DFT results

| formula | symmetry | case | functional | remark | result | measured |
|---|---|---|---|---|---|---|
| La2PdCu5 | Cmcm | - | r²SCAN | - | number of electrons in occupied 5d states per La atom 2.3; mean energy of the filled lanthanum 5d states measured from the Fermi level -2.58 eV; number of electrons in occupied 4f states per La atom 0.2; mean energy of the filled lanthanum 4f states measured from the Fermi level -2.15 eV; number of electrons in occupied 4d states per Pd atom 9.3; mean energy of the filled palladium 4d states measured from the Fermi level -3.18 eV | - |
| Y2Ru2Sn | Immm | 99Ru Mössbauer spectrum | r²SCAN | - | δ_IS (Ru, rel. to Ru metal) 0.04 mm/s; Ru quadrupole interaction eQV_zz 0.10 mm/s; V_zz at the Ru nucleus 1.35 ×10²¹ V/m²; EFG asymmetry (Ru) 0.63 | - |
| YMg2Al5 | I4/mmm, No. 139 | - | r²SCAN | - | calculated band gap E_g 0.0 eV | - |
| C12H19N3O5 | C2, No. 5 | - | r2SCAN+rVV10 | - | energy above the hull (EAH) 173 meV/atom; E_coh 4.60 eV per atom; density ρ 1.45 g cm⁻³ | - |
| Pd3Ag2Sn | C2/m, No. 12 | - | BEEF-vdW | - | D(E) averaged from about 0.4 eV below to about 0.4 eV above E_F 0.295 states/eV per atom | - |
| CaNi4Sn2 | I4/mcm, No. 140 | - | r²SCAN | - | net magnetization 0.0 Bohr magnetons per atom | - |
| Cu2Pd3Se4 | P21, No. 4 | - | r²SCAN | - | net magnetization 0.0 Bohr magnetons per atom | - |
| K2LaPuO6 | Fm-3m, No. 225 | - | r²SCAN | - | DOS effective mass m_d* of the conduction band 24 m₀; effective density of states in the conduction band at 300 K 2.9e+21 cm⁻³; energy difference from the first conduction band to the next with the same spin 0.00 eV; effective mass of a hole (m*_h) 2.2 m₀; m*_DOS,h 6.2 m₀; effective density of states for holes at T = 300 K 3.9e+20 cm⁻³ | - |
| RbBiHgF6 | P312, No. 149 | - | r²SCAN | - | cell volume per atom 21 Å^3/atom | - |
| SrOsTeO6 | P312, No. 149 | - | r²SCAN | - | cell volume per atom 14 Å^3/atom | - |
| Ba2AgTeO6(101) | I4/m, No. 87 | O-terminated, with Ba, O and O beneath and, on the other side, Ag-terminated, with O beneath | r²SCAN | - | average surface formation energy 0.88 J/m2; E − E_VBM of occupied surface states 0.13 eV; mean direction-averaged surface stress (tensile positive) 0.2 N/m | - |
| orthorhombic BaSi2 | Pnma | - | r²SCAN | - | bulk modulus K 34 GPa | bulk modulus 27.9 GPa |
| hexagonal CdSe (0001)A/hexagonal MoS2 (0001) junction, coincidence cell 2 | - | - | r2SCAN+rVV10 | - | work of separation per unit area 0.190 J/m2; closest atomic contact across the interface 3.12 Å; interface dipole -0.259 eV | - |
| NaLaNb2O7 | I-4m2, No. 119 | - | r²SCAN | - | energy above the hull (EAH) 53 meV/atom; E_coh 6.49 eV per atom; density ρ 4.73 g cm⁻³ | - |
| Tl3Ac2PuSe6 | C2/m | - | r2SCAN+rVV10 | - | avg. Bader charge (Tl) 0.55 e; avg. Bader charge (Ac) 1.98 e; avg. Bader charge (Pu) 1.73 e; avg. Bader charge (Se) -1.23 e | - |
| Y5ScN6 | C2/m, No. 12 | negative charge carriers (e⁻) | HSE06+SOC | - | peak thermoelectric power factor per relaxation time at 300 K 9.5 ×10¹⁰ W/(m K² s); peak thermoelectric power factor per relaxation time at 600 K 26 ×10¹⁰ W/(m K² s); peak thermoelectric power factor per relaxation time at 900 K 46 ×10¹⁰ W/(m K² s) | - |
| La4SbTe7 | P-4m2, No. 115 | - | r2SCAN+rVV10 | - | calculated E_g (with SOC) 0.00 eV | - |
| Ni7Pd9 | I4/mmm, No. 139 | - | HISS | doubtful: it relaxed to a cell whose proportions differ from the given one's by over 8% | net magnetization 0.2 Bohr magnetons per atom | - |
| Hf5Pt3 | P-4m2 | on the lattice of Ti5Pt3 | r2SCAN-L | - | calculated band gap E_g 0.0 eV | - |
| K3BaPu2O9 | Cm, No. 8 | - | r²SCAN | - | energy above the hull (EAH) 77 meV/atom; E_coh 4.93 eV per atom; density ρ 5.75 g cm⁻³; formation enthalpy with spin-orbit coupling -2.555 eV per atom | - |
| FePd7 | Fm-3m, No. 225 | - | r²SCAN | - | enthalpy of formation -0.1 eV per atom | - |
| cubic perovskite CsYbCl3 | Pm-3m, No. 221 | +2.4% axial strain along [110] at fixed cross-section | r²SCAN | - | lowest optical phonon frequency at Γ (imaginary shown as negative) 37.00 cm-1 | - |
| Fm-3m SrF2(111) on P-3m1 SnS2(0001), fit 2 | - | - | r2SCAN+rVV10 | - | work of separation per unit area 0.224 J/m2; closest atomic contact across the interface 2.94 Å; interface dipole -0.0533 eV | - |
| CaSc2TiO6 | R3, No. 146 | point defect Li_Ca | r2SCAN with HSE06 band edges | - | emission FWHM at 300 K for electron capture in charge state 0 0.72 eV | - |